We ran r²SCAN+U on EuCo2As2O8 (R-3) and found that its average volume per atom is 12 Å³/atom.

When Al4P3As (Amm2) is calculated with DFT-PBEsol, the average volume per atom is 21 Å³/atom.

We ran r²SCAN+rVV10 on the random-alloy phase of GexAg1−xS (x = 0.625) (Pnma) and found that its average volume per atom is 19 Å³/atom.

We ran DFT-r2SCAN on Al3Ca (Pm-3m) and found that its average volume per atom is 20 Å³/atom.

When W3Ti (Immm) is calculated with OFR2, the average volume per atom is 16 Å³/atom.

We ran PET-OMat-S+D3(BJ) (machine-learned potential) on InZn2AgSe4 (I-42m) (ε_biax = -1.5% in the (001) plane) and found that its average volume per atom is 25 Å³/atom.

When strontium magnesium molybdenum oxide (Sr2MgMoO6) (C2/m) is calculated with DFT-r2SCAN, the average volume per atom is 12 Å³/atom. As measured, Sr2MgMoO6 (P-1) has a volume of 12.27 Å³/atom (diffraction).

We ran DFT-r2SCAN on Zn8MgLa3 (R3m) and found that its average volume per atom is 20 Å³/atom.

When NiCo4Ir3 (P4mm) is calculated with DFT-PBEsol, the average volume per atom is 12 Å³/atom.

We ran DFT-HSE06 on Ba2PI (R-3m) and found that its average volume per atom is 41 Å³/atom.

When MoZr2N2 (P4/nmm) is calculated with DFT-r2SCAN, the average volume per atom is 13 Å³/atom.

We ran DFT-r2SCAN on Ta3Ti2B6 (Amm2) and found that its average volume per atom is 10 Å³/atom.

When MnCd2ICl5 (Cm) is calculated with r²SCAN+rVV10, the average volume per atom is 26 Å³/atom.

We ran DFT-r2SCAN on LaAs3 (C2/m) and found that its average volume per atom is 24 Å³/atom.

We ran rSCAN on Ti2CuAs3 (P-4m2) and found that its average volume per atom is 16 Å³/atom.

When AlN (Fm-3m) (-0.75% uniaxial strain along [001]) is calculated with MEAM (force field), the average volume per atom is 9 Å³/atom. Measurements on unstrained AlN (P63mc) find a volume of 10.43 Å³/atom (diffraction).

When SnRe2O6 (P-31m) is calculated with DFT-r2SCAN, the average volume per atom is 11 Å³/atom.

We ran MACE-MPA-0 (machine-learned potential) on CdAlFe6 (Pm-3) (1/1 SL) and found that its average volume per atom is 13 Å³/atom.

When KFrI2 (R-3m) is calculated with PET-MAD-S 1.6 (machine-learned potential), the average volume per atom is 54 Å³/atom.

We ran DFT-r2SCAN on CuHfAsSe (P3m1) and found that its average volume per atom is 20 Å³/atom.

When Bi2Ge3O9 (P63/m) (ε_biax = +1.5% in the (0001) plane) is calculated with DFT-PBEsol, the average volume per atom is 15 Å³/atom. In experiments on unstrained Bi2Ge3O9 (P63/m), the volume is 14.86 Å³/atom (diffraction).

We ran DFT-PBEsol on AuRbI2 (P63/mmc) and found that its average volume per atom is 59 Å³/atom.

We ran DFT-r2SCAN on CrMo5Ta6 (Immm) and found that its average volume per atom is 17 Å³/atom.

We ran r²SCAN+rVV10 on AmAl2Te4 (P4/nbm) and found that its average volume per atom is 32 Å³/atom.